Task: estimate the r2SCAN+rVV10 result for La$_{6}$BiTe$_{5}$ (C2/m, no. 12).
Answer: (ρλ)_max (worst transport axis) 19.1 ×10⁻¹⁶ Ω m²

Q: What does r2SCAN+rVV10 shifted to the HSE06 gap give for Na3NdEr2Se6 (C2/m)?
A: The n(589 nm, E ⊥ ab) is 2.40, the RI at 589 nm (along b) is 2.59 and the refractive index along the a axis at 589 nm is 2.59.

Q: What does r²SCAN give for BiNpO$_{4}$(OH)$_{2}$ (P$\bar{1}$, no. 2)?
A: The theoretical smallest direct gap including spin–orbit coupling (SOC) is 0.81 eV.

Task: estimate the r2SCAN with HSE06 band edges result for YGa/4H-SiC (0001) (remark: this method failed its lab check).
Answer: electron injection barrier 1.30 eV and hole injection barrier 1.84 eV

Task: estimate the r²SCAN result for Ta$_{3}$WMn$_{2}$ (P4/mmm, no. 123).
Answer: ε″ (interband, 3 eV) 24 and ε″ (interband, 5 eV) 17

Measurements on Fe (Im-3m) find a volume of 11.78 Å³/atom (298 K, diffraction).
Task: estimate the GGA-PBEsol result for A15 elemental iron.
Answer: average volume per atom 10.9 Å³ per atom

As measured, MnPtSb (F-43m) has a density of 10.38 g/cm³ (C1b, slowly cooled from 850 C, ordered).
Task: estimate the r²SCAN result for MnPtSb (F$\bar{4}$3m, no. 216).
Answer: elastic shear modulus 35.3 GPa, elastic modulus 96.3 GPa, transverse contraction ratio 0.36, density ρ 10.3 g/cm³, bulk modulus B 118 GPa and elastic anisotropy (universal index) 0.38

Task: estimate the r²SCAN result for Sr$_{2}$Pd$_{2}$Zn (C2/c, no. 15).
Answer: second-order elastic constant C$_{44}$ 23.2 GPa, second-order elastic constant C$_{55}$ 29.1 GPa, second-order elastic constant C$_{66}$ 24.7 GPa, second-order elastic constant C$_{15}$ -7.9 GPa, second-order elastic constant C$_{25}$ 4.0 GPa and second-order elastic constant C$_{35}$ -3.2 GPa

Task: estimate the r²SCAN result for NaBiCd2O4 (I-4m2).
Answer: m$_{e}$* 0.26 m0

Q: What does GGA-PBEsol give for a (1 1 0) slab of Fe$_{5}$Si$_{3}$ (I4/mcm, no. 140)?
A: The surface energy per unit area is 2.51 J m⁻².

Q: What does GGA-PBEsol give for Pd substituting for Ni in Ni6CuIn5 (P-6m2) (1 in 18)?
A: The substitution energy E$_{sub}$ is -0.39 eV.

Task: estimate the r2SCAN+U+rVV10 result for Rb2BaMnI6 (R-3).
Answer: mean atoms-in-molecules (AIM) charge on Rb 0.85 e, mean atoms-in-molecules (AIM) charge on Ba 1.49 e, mean atoms-in-molecules (AIM) charge on Mn 1.25 e and mean atoms-in-molecules (AIM) charge on I -0.74 e

Q: What does r²SCAN give for Zr$_{5}$Te (C2/m, no. 12)?
A: The spectral reflectance R(λ) at 450 nm is 52 %, the spectral reflectance R(λ) at 550 nm is 56 %, the spectral reflectance R(λ) at 633 nm is 60 % and the spectral reflectance R(λ) at 650 nm is 60 %.

Task: estimate the HSE result for HgCdSe$_{2}$ (R3m, no. 160).
Answer: theoretical electronic band gap 0.53 eV

Task: estimate the r2SCAN shifted to the HSE06 gap+SOC result for BiCd$_{4}$O(BO$_{3}$)$_{3}$ (Cm, no. 8).
Answer: refractive index in the long-wavelength limit 1.98, ε$_{∞}$ 3.91, index of refraction n for 589 nm light 2.03, optical anisotropy Δn in the long-wavelength limit 0.043, refractive-index anisotropy at 589 nm 0.048 and Abbe no. 22

Task: estimate the r²SCAN result for Be$_{2}$TeS (I$\bar{4}$2d, no. 122).
Answer: rms vibrational amplitude of beryllium along a single axis at T = 298 K 0.092 Å, rms vibrational amplitude of tellurium along a single axis at T = 298 K 0.075 Å and rms vibrational amplitude of sulfur along a single axis at T = 298 K 0.076 Å